Computed values

P63/mmc MgMoN2(10-12) on Fd-3m Ge(110), fit 2 | r²SCAN+rVV10 with HSE06 band edges | valence offset (film less substrate) -0.110 eV | conduction offset (film less substrate) 0.498 eV
AgCd$_2$GaSe$_4$ (I$\bar{4}$2m, No. 121), $\mathrm{Vac_{Ga}}$ center, in the growth that favours it most | r²SCAN+rVV10 with HSE06 band edges (remark: further charges may be stable) | formation energy with Fermi level in mid gap 2.23 eV
B$_6$CLi (Amm2, No. 38), holes | r²SCAN + SOC | highest power factor over relaxation time (with a coefficient of at least 100 microvolt per K, 300 K) 11 ×10¹⁰ W/(m K² s)
ordered IrIn$_{0.2}$Ga$_{0.8}$ (P4/mmm, No. 123) | DFT (r2SCAN) (remark: metallic, and in good metals electrons carry most of the heat) | bulk over shear modulus 2.92 | longitudinal sound speed 4.64 km/s | transverse sound speed 2.25 km/s | mean sound speed 2.53 km/s | Debye temperature 309 K | minimum lattice thermal conductivity 0.86 W/(m K)
amorphous SnO$_2$-ZnO-WO$_3$ (molar ratio 45:40:15) | r²SCAN+rVV10 (remark: a learned potential made the glass) | harmonic heat capacity (100 K) 0.174 J/(g K) | harmonic heat capacity (150 K) 0.251 J/(g K) | harmonic heat capacity (200 K) 0.310 J/(g K) | harmonic heat capacity (250 K) 0.354 J/(g K) | harmonic heat capacity (300 K) 0.387 J/(g K) | harmonic heat capacity (400 K) 0.429 J/(g K)
NbScZn$_6$ (P4/mmm, No. 123) | DFT (r2SCAN) | theoretical band gap 0.00 eV
YH2Br (P-3m1), at 600 K | r²SCAN+rVV10 | median speed (heat carriers along the best direction) 2.1 km/s | median lifetime (heat carriers along the best direction) 4.6 ps
tetragonal SiU$_3$ | PBEsol+SOC | volume 18.5 Å³/atom; vs measured: volume = 19.77 Å³/atom (diffraction)
PdAu2Zn4 (Cmmm) | DFT (r2SCAN) | interband ε2 (0.5 eV) 102 | interband ε2 (0.75 eV) 62 | interband ε2 (1 eV) 37 | interband ε2 (1.25 eV) 22 | interband ε2 (1.5 eV) 13 | interband ε2 (2 eV) 8.0
Pt$_2$Ta, film, in (001) orientation,, about 8 Å thick ({11-20} on the underlying hexagonal axes), with V for the outermost Ta | PBEsol+D3(BJ)-ATM | density of states within about 0.2 eV of the Fermi level 0.689 states/eV per atom
Co$_5$MoPtTi (Pmm2, No. 25) | DFT (PBEsol) | lowest optical phonon at the zone centre (negative if imaginary) 130.6 cm⁻¹
FeNi2 (I41/amd) | DFT (r2SCAN) | mean Bader charge (Fe) 0.42 e | mean Bader charge (Ni) -0.21 e
YFeRuP2 (I-4m2) | DFT (r2SCAN) | unscreened plasma energy of free electrons 3.97 eV | least unscreened plasma energy over polarisations 3.34 eV | lowest plasmon 20.42 eV | sunlight absorbed by an opaque piece 49 % | daylight through a 10 nm film 30 % | width of hyperbolic range 0.00 eV
GaVO4 (I-4), electrons | HSE06 + SOC | Seebeck coefficient at 600 K (doping 1e+18 per cm³) -673 μV/K | Seebeck coefficient at 600 K (doping 1e+19 per cm³) -475 μV/K | Seebeck coefficient at 600 K (doping 1e+20 per cm³) -281 μV/K | Seebeck coefficient at 600 K (doping 1e+21 per cm³) -112 μV/K
Ge$_2$Hf$_3$Ru$_3$Si (P$\bar{6}$2m, No. 189) | DFT (r2SCAN) | mean Bader charge (Hf) 1.69 e | mean Bader charge (Ru) -0.93 e | mean Bader charge (Ge) -1.20 e | mean Bader charge (Si) 0.13 e
Co$_2$CuSi$_2$ (P4/mbm, No. 127) | DFT (PBEsol) | lowest optical phonon at the zone centre (negative if imaginary) 42.93 cm⁻¹ | resistivity from phonons at 300 K (in the basal plane) 12.99 μΩ cm | resistivity from phonons at 300 K (along c) 14.72 μΩ cm | electron-phonon coupling constant λ 0.140 | electrons' mean free path at 300 K 14.81 nm
CdCu$_2$GeSe$_2$Te$_2$(001) surface (C2, No. 5), terminated by half a plane of Cd, with Te beneath, from the bulk band edges | r²SCAN+rVV10 | surface electron affinity 4.61 eV
SrV$_{0.25}$Ge$_{0.75}$O$_3$ (Pm$\bar{3}$m, No. 221), random solid solution | r²SCAN+U | mean sizes of spin moments in atomic spheres (V) 0.78 μB
Na$_5$O$_{44}$W$_{14}$ (P$\bar{1}$, No. 2) | r²SCAN+U | net spin moment (with spin-orbit coupling) 0.90 μB per formula unit
K2MgBr2Cl2 (I4/mmm) | DFT (r2SCAN) | mean electron effective mass 0.38 m_e
Ca$_3$Hf$_2$N$_6$Zr (C2/m, No. 12) | hybrid DFT (HSE06) | theoretical band gap 1.43 eV
BrOPr (P4/nmm, No. 129), at 300 K | r²SCAN+rVV10 | frequency below which heat is carried (50%) 74 cm-1 | frequency below which heat is carried (90%) 374 cm-1
amorphous La$_{0.39}$Hf$_{0.33}$Zr$_{0.28}$O$_{0.85}$N$_{0.64}$ | r²SCAN+rVV10 (remark: a learned potential made the glass) | electronic dielectric constant 5.66 | static dielectric constant 26.0
InLa$_2$Pd$_2$ (P4/mbm, No. 127) | DFT (r2SCAN) | plasma energy 3.5 eV | root mean square Fermi speed 0.40 ×10⁶ m/s | states of both spins at Fermi level 0.71 per eV per atom | electron phonon coupling lambda 0.59 | transport electron phonon coupling 0.62 | phonon energy below which half of the transport coupling lies 8.9 meV